According to r2SCAN, Ta2O5 (tantalum pentoxide) [I4_1/amd] has a density of 7.60 g/cc, an energy relative to competing phases of -109 meV atom⁻¹ and an atomization energy per atom of 7.39 eV/atom. In the lab, Ta2O5 (phase not stated) shows a density of 8.2 g/cm³ (given as specific gravity). In the lab, Ta2O5 (rhombic) shows a cohesive energy of 7.1745 eV per atom (0 K).
According to r²SCAN+rVV10, BOF (boron oxyfluoride) [Pc] (NSP calculation) has a density of 2.19 g/cc and an atomization energy per atom of 6.07 eV/atom.
At the HSE06 level, ZrLiAsS [R3m] shows a ΔHf of -1.31 eV/atom.
At the PBE level, ordered SrZr0.5Ti0.5O3 [I4/m] shows a lowest optical-branch frequency at the BZ center (negative for an imaginary mode) of -30.58 cm^-1.
According to PBEsol+D3(BJ), In2PI [P3m1] has a D(E) averaged from about 0.4 eV below to about 0.4 eV above EF of 0.203 states/eV per atom.
According to an optimally tuned hybrid (PBE-based), HgLaCsS3 [Cmcm] has a tuned short-range Hartree–Fock exchange fraction of 29.8 % and a position variance ⟨r²⟩ − ⟨r⟩² of the tuning Wannier function of 2.49 Å².
According to HSE06, Mg3V2O8 (magnesium orthovanadate) [Cmce] has a theoretical min. direct gap of 4.97 eV. Measurements on Mg3V2O8 (Cmce) find an optical gap of 3.85 eV (fundamental absorption boundary, optical absorption).
At the r2SCAN level, B2 ScIr [Pm-3m] shows a density of 11.89 g/cc, an energy relative to competing phases of -122 meV atom⁻¹, an atomization energy per atom of 6.70 eV/atom and a D(EF) of 0.19 per eV per atom.
According to r²SCAN+rVV10, SnMn4Cs2Te3 [Amm2] has a magnetic moment per atom of 0.00 Bohr magnetons per atom.
At the HSE06@PBE level, YAlN2 [P3m1] (at 1.5 GPa) shows a theoretical smallest valence-to-conduction band gap at the same k-point of 3.664 eV.
According to r²SCAN+D3(BJ), a sheet of 2H-SnS2 [P-3m1] (2 layers) (remark: doubtful: it includes the strain energy of another functional's geometry) has a cleavage energy Ecl of 0.29 J/m2.
At the PET-OMAD-S (machine-learned potential) level, calcite-type aluminum orthoborate [R-3c] (remark: without LO-TO splitting) shows a highest phonon wavenumber at q = 0 (without LO–TO splitting) of 1239 cm^-1.
According to PBEsol, KCl (potassium chloride) has an average volume per atom of 30.1 A^3/atom. Experiment gives it a volume of 31.15 Å³/atom (diffraction).
At the r2SCAN level, Nb2BAs [P6_3/mmc] shows a lowest plasma frequency ωp along any direction of 2.66 eV, a max. eigenvalue of the ωp tensor of 3.92 eV, a root-mean-square band velocity at EF of 4.32 10⁵ m/s, a ρ0λ of 23.4 10⁻¹⁶ Ω m², a best-axis ρλ product of 16.9 10⁻¹⁶ Ω m² and a resistivity–mean free path product along the least favorable axis of 28.9 10⁻¹⁶ Ω m².
At the LDA level, the (100) facet of beta-gallium oxide [C2/m] (11.9-Å-thick slab) (remark: doubtful: it includes the strain energy of another functional's geometry) shows a surface energy per unit area of 0.88 J/m2.
According to r2SCAN, Co2CaB2 [I4/mmm] has an average volume per atom of 12.4 A^3/atom.